Simulation summary

cubic beryllium molybdate (F-43m)
functional: PET-OMat-S (machine-learned potential)
lowest zone-center optical phonon frequency (negative if imaginary): 58.12 cm-1

delafossite CuGaO2 (R-3m), no spin
functional: DFT (r2SCAN)
atomic volume: 10.9 Å³ per atom
lab value: CuGaO2 (R-3m): volume 11.32 Å³/atom (diffraction)

wurtzite aluminum nitride (P6₃mc)
functional: WC
direction-averaged hole mass mh (harmonic mean): 0.659 m0

trigonal ordered Hf₀.₅Zr₀.₅Br₁.₅Cl₁.₅ (P31m)
functional: DFT (LDA)
remark: doubtful
density of states within about 0.4 eV of the Fermi energy: 0.337 states/eV per atom

hexagonal indium nitride
functional: hybrid DFT (HSE06)
calculated band-gap energy: 0.69 eV
lab value: band gap 0.7 eV (300 K, direct)

cubic zirconium trialuminide
functional: DFT (PBEsol)
B0: 109 GPa

rock-salt rubidium chloride (Fm-3m), at a pressure of 0.5 GPa
functional: DFT (PBE)
remark: doubtful
average linear thermal expansion coefficient at 300 K: 34.69 ppm/°C
Grüneisen constant γ at 300 K: 1.562
lab value: RbCl (Fm-3m) at ambient pressure: linear thermal expansion coefficient 38.13 10⁻⁶/K (powder, 293 to 463 K, X-ray diffraction); RbCl (NaCl structure, Fm-3m) at ambient pressure: Grüneisen parameter 0 (thermodynamic, low temperature)

YMn2B2 (I4/mmm)
functional: DFT (r2SCAN)
mass per unit volume: 5.88 g/cc
cohesive energy of the solid: 4.98 eV per atom
total DOS at the Fermi energy: 0.42 per eV per atom